compound & symmetry & system & experiment & method & result \\
\hline
cubic neptunium vanadium fluoride NpVF$_6$ & Fm$\bar{3}$m, No. 225 & - & - & r2SCAN+U & distance to the convex hull 108 meV/atom; density ρ 4.39 g/cm³; formation energy per atom including spin-orbit coupling -3.602 eV/atom \\
ZnTa2O6 & C2/m & - & - & r2SCAN & distance to the convex hull 78 meV/atom; cohesive energy (E$_{coh}$) 6.54 eV/atom; density ρ 7.90 g/cm³; formation energy per atom including spin-orbit coupling -2.712 eV/atom \\
tetragonal zinc beryllium sulfide Zn$_3$BeS$_4$ & I$\bar{4}$2m, No. 121 & S interstitial (S$_\text{i}$), in the growth that favours it most & - & r2SCAN with HSE06 band edges & charge-state +2 formation energy (E$_F$ at the VB maximum) 1.66 eV; charge-state +1 formation energy (E$_F$ at the VB maximum) 1.84 eV; charge-state 0 formation energy (E$_F$ at the VB maximum) 2.54 eV; charge-state -1 formation energy (E$_F$ at the VB maximum) 6.38 eV; charge-state -2 formation energy (E$_F$ at the VB maximum) 9.43 eV \\
rhombohedral barium iron platinum oxide Ba$_2$FePtO$_6$ & R$\bar{3}$m, No. 166 & - & - & r2SCAN+U & unscreened plasma frequency 0.51 eV; RMS Fermi velocity 0.70 ×10⁵ m/s; bulk resistivity × electron mean free path 139 ×10⁻¹⁶ Ω m²; smallest principal plasma frequency 0.40 eV; maximum plasma frequency 0.56 eV; resistivity × MFP along the best axis 122 ×10⁻¹⁶ Ω m² \\
Sc4InSiC2 & P-6m2 & - & - & r2SCAN & Fermi-level DOS projected onto Sc 3d orbitals (per eV per Sc atom) 0.32; Fermi-level DOS projected onto In 5s orbitals (per eV per In atom) 0.066; Fermi-level DOS projected onto In 5p orbitals (per eV per In atom) 0.80; Fermi-level DOS projected onto Si 3p orbitals (per eV per Si atom) 0.34; Fermi-level DOS projected onto C 2p orbitals (per eV per C atom) 0.027 \\
β-In$_2$S$_3$(001)/tetragonal BaSe$_3$(001) stack & - & - & - & r2SCAN+rVV10 with HSE06 band edges & E$_v$(film) - E$_v$(substrate) 0.30 eV; E$_c$(film) - E$_c$(substrate) 0.37 eV \\
CoB & Pnma & -3% biaxial strain in the (010) plane & unstrained CoB (Pnma): volume = 7.86 Å³/atom (diffraction) & HSE06 & cell volume per atom 7.2 Å^3/atom \\
rhombohedral CaSb$_3$O$_6$ & R$\bar{3}$, No. 148 & - & - & r2SCAN+rVV10 & formation energy from the elements -1.70 eV/atom \\